Computed values

formula & symmetry & system & theory & remark & result \\
\hline
rhombohedral HgPb$_3$S$_3$Se & R3m, #160 & - & DFT-LDA & - & formation energy -0.5 eV/atom \\
Hg2CdTe3 & Cc & holes & r²SCAN + spin-orbit coupling & The undoped crystal's own electrons and holes change the coefficient by 10 μV/K or more up to 10¹⁹ per cm³ at 300 K, up to 10¹⁹ at 600 K and up to 10²⁰ at 900 K, and the second set's often at heavier doping and lower temperature too. Those values, of which some even have their sign reversed, hang on the gap, and on giving electrons and holes the same relaxation time. r2SCAN can close a real gap. HSE06 gives these bands a gap of 0.18 eV & highest power factor over relaxation time (300 K) 4.2 ×10¹⁰ W/(m K² s); highest power factor over relaxation time (600 K) 13 ×10¹⁰ W/(m K² s); highest power factor over relaxation time (900 K) 25 ×10¹⁰ W/(m K² s) \\
orthorhombic BaS$_4$TaTl & Pnma, #62 & - & r²SCAN+rVV10 & - & formation energy -1.4 eV/atom \\
orthorhombic FeNiRb$_2$Se$_4$ & Fddd, #70 & - & r²SCAN+rVV10 & - & magnetisation 0.10 T \\
Sr2Ag(BO3)2 & C2/m & at 600 K & r²SCAN & - & median speed (heat carriers along the worst direction) 1.4 km/s; median lifetime (heat carriers along the worst direction) 1.5 ps \\
C3H5N9 & P-1 & - & r²SCAN+rVV10 & - & rms displacement along one axis at 298 K (C) 0.142 Å; rms displacement along one axis at 298 K (H) 0.203 Å; rms displacement along one axis at 298 K (N) 0.166 Å \\
TmSeO₃F & P2₁/c & - & the Hubbard-I limit (on PBEsol, with multiplets scaled to measurement) & - & f ion's valence in the Hubbard-I limit 3; energy to bring an electron from the filled bands into the f shell, in the Hubbard-I limit 5.5 eV \\
orthorhombic AgClCs$_2$F$_8$ & Immm, #71 & - & r²SCAN & - & electron density of states mass 27 m_e; effective density of conduction states at 300 K 3.5e+21 per cm³; distance to the next conduction band 2.07 eV; hole mass 33 m_e; hole density of states mass 21 m_e; effective density of valence states at 300 K 2.4e+21 per cm³ \\
tetragonal Nb$_5$SbSi$_2$ & I4/mcm, #140 & - & r²SCAN & metallic, and in good metals electrons carry most of the heat & bulk over shear modulus 1.72; longitudinal sound speed 6.55 km/s; transverse sound speed 3.75 km/s; mean sound speed 4.17 km/s; Debye temperature 481 K; minimum lattice thermal conductivity 1.2 W/(m K) \\
tetragonal CuHfSi$_2$ & P4/nmm, #129 & - & r²SCAN & - & mean phonon frequency (Hf) 130 cm-1; mean phonon frequency (Cu) 176 cm-1; mean phonon frequency (Si) 292 cm-1 \\
trigonal AgH$_6$RbSi & P312, #149 & - & HSE & - & formation energy 0.1 eV/atom \\
tetragonal Ag$_3$BiO$_4$ & I$\bar{4}$2m, #121 & - & M06-2X & - & calculated band gap 2.8 eV \\
FeCoGa & P63/mmc & - & HSE & - & magnetic moment 1.4 μB/atom \\
monoclinic CrH$_2$P$_3$O$_{10}$·2H$_2$O & P2/c, #13 & - & r²SCAN+U+rVV10 & - & electron mass (along c) 14 m_e; electron mass (along b) 15 m_e \\
tetragonal BaInNi$_5$P$_2$ & P4/mmm, #123 & - & r²SCAN & - & bulk modulus 79 GPa \\
tetragonal CaIn$_2$Mg$_4$O$_2$Sr & P4/mmm, #123 & superlattice period 1 + 1 & OFR2 & - & density of states within about 0.4 eV of the Fermi level 0.326 states/eV per atom \\
Ni2Au2Zn3 & C2/m & - & r²SCAN & - & shear modulus 39.4 GPa; Young's modulus 109 GPa; Poisson ratio 0.38; density 12.2 g/cm³; hydrostatic bulk modulus 147 GPa; universal anisotropy index 1.6 \\
monoclinic Al$_3$InN$_3$Sb & Pm, #6 & - & SevenNet-0 (machine-learned potential) & doubtful: it relaxed to a cell whose proportions differ from the given one's by over 8% & bulk modulus 50 GPa \\
Sc4HfAl2 & R-3m & (11-20) surface, 9.6 Å film & r²SCAN & - & surface energy 1.4 J/m2 \\
orthorhombic AgCa & Cmcm, #63 & - & DFT-LDA & - & density of states within about 0.2 eV of the Fermi level 0.570 states/eV per atom; mean Fermi velocity 5.600 10⁵ m/s \\
tetragonal O$_3$PbTi(100) surface & P4mm, #99 & outermost layer TiO$_2$, subsurface PbO, from the bulk band edges & HSE & - & surface electron affinity 2.7 eV \\
NbAsS & Immm & +3% uniaxial strain along [001] & rev-vdW-DF2 & - & lowest optical phonon at the zone centre (negative if imaginary) 18.66 cm⁻¹ \\
monoclinic C$_3$Cr$_2$Ge$_3$Nb$_4$ & C2/c, #15 & - & r²SCAN & - & largest spin moment within a sphere 1.89 μB; best other order less best altermagnet -96 meV per magnetic atom \\
triclinic As$_3$Ga$_5$NP & P1, #1 & P1 configuration, 45% heteroatomic pairs & HSE & - & volume 20 Å³/atom \\